Compound, Space group, System, Method, Remark, Result, experiment
trigonal TiAl (titanium aluminide), P-3m1, -, EAM (force field), doubtful: it relaxed to a cell whose proportions differ from the given one's by over 8%, lowest ω_opt(Γ) (< 0 if imaginary) 58.47 cm^-1, -
hexagonal intermetallic AuPd2Sn, P-6m2, -, DFT (PBEsol), doubtful: it relaxed to a cell whose proportions differ from the given one's by over 8%, lowest ω_opt(Γ) (< 0 if imaginary) 69.24 cm^-1, -
Mg2SiO4, Fd-3m, -, DFT (PBEsol), -, "lowest ω_opt(Γ) (< 0 if imaginary) 201.9 cm^-1; κl,avg (300 K) 31.19 W/(m·K); isotopically pure lattice thermal conductivity κ_pure at 300 K, averaged over x, y and z 32.11 W/(m·K)", "Mg2SiO4 (forsterite, Pnma): thermal conductivity = 3.3 W/(m K) (ceramic)"
BeO, P42/mnm, -, DFT (PBEsol), -, "lowest ω_opt(Γ) (< 0 if imaginary) 180.9 cm^-1; κl,avg (300 K) 212.2 W/(m·K); phonon thermal conductivity perpendicular to the c-axis at 300 K 167.6 W/(m·K); κph ∥ c at 300 K 301.4 W/(m·K); isotopically pure lattice thermal conductivity κ_pure at 300 K, averaged over x, y and z 214.2 W/(m·K)", "BeO (P63mc): thermal conductivity = 2.1 W/(cm K) (density 2.8 g/cm3), thermal conductivity = 250 W/(m K) (substrate); BeO (bromellite, P63mc): thermal conductivity = 370 W/(m K) (in the basal plane)"
cubic intermetallic ScPd3, Pm-3m, in the TiPd3 lattice, rev-vdW-DF2, -, lowest ω_opt(Γ) (< 0 if imaginary) 151.4 cm^-1, -
hcp Y, P63/mmc, -, DFT (PBE), -, lowest ω_opt(Γ) (< 0 if imaginary) 90.24 cm^-1, -
Al3Sn, Pm-3n, on the lattice of Zr3Sn, MACE-MPA-0 (machine-learned potential), -, lowest ω_opt(Γ) (< 0 if imaginary) -27.80 cm^-1, -
2H-silicon carbide, P63mc, "ε_biax = +3% in the (0001) plane, all other strains zero", DFT (PBEsol), -, lowest ω_opt(Γ) (< 0 if imaginary) 254.3 cm^-1; direction-averaged optical dielectric constant 7.268; mean long-wavelength refractive index 2.696; birefringence (ne − no) 0.027, "unstrained SiC (2H, P63mc): electronic permittivity = 6.84 (along c), refractive index = 2.6686 (at 500 nm); unstrained SiC (hexagonal (synthetic moissanite), P63mc): size of the birefringence = 0.043 (single crystal, at 589 nm)"
B2PSb, R3m, "+3% biaxial strain in the (0001) plane, other dimensions held", rev-vdW-DF2, -, lowest ω_opt(Γ) (< 0 if imaginary) 149.8 cm^-1, -
C, Fd-3m, -2% biaxial strain in the (001) plane, DFT (PBEsol), -, "lowest ω_opt(Γ) (< 0 if imaginary) 1342 cm^-1; κl,avg (300 K) 2762 W/(m·K); phonon thermal conductivity perpendicular to the c-axis at 300 K 2742 W/(m·K); κph ∥ c at 300 K 2801 W/(m·K); isotopically pure lattice thermal conductivity κ_pure at 300 K, averaged over x, y and z 3724 W/(m·K)", "unstrained C (Fd-3m): thermal conductivity = 2200 W/(m K) (300 K); unstrained C (diamond, Fd-3m): thermal conductivity = 2000 W/(m K), thermal conductivity = 2000 W/(m K) (293 K)"
WAlN2, P3m1, -, DFT (PBEsol), -, lowest ω_opt(Γ) (< 0 if imaginary) 172.3 cm^-1, -
powellite (calcium molybdate), -, -, DFT (PBEsol), -, lowest ω_opt(Γ) (< 0 if imaginary) 104.5 cm^-1, -
tetragonal yttrium gallium nitride (YGaN2), P-4m2, -, DFT-LDA, -, lowest ω_opt(Γ) (< 0 if imaginary) 162.1 cm^-1, -
AlB2-type scandium diboride, P6/mmm, (10-10)-plane biaxial strain: -0.8%, DFT (PBEsol), -, lowest ω_opt(Γ) (< 0 if imaginary) 435.9 cm^-1; EPC constant λ 0.298; electron MFP at 300 K 14.45 nm, -
tetragonal hafnium zirconium niobium nitride (HfZr2NbN4), I-4m2, -, DFT (r2SCAN), -, lowest ω_opt(Γ) (< 0 if imaginary) 116.2 cm^-1, -
tetragonal YPO4 (yttrium phosphate), I41/amd, in the YVO4 lattice, DFT (PBEsol), -, lowest ω_opt(Γ) (< 0 if imaginary) 147.2 cm^-1, -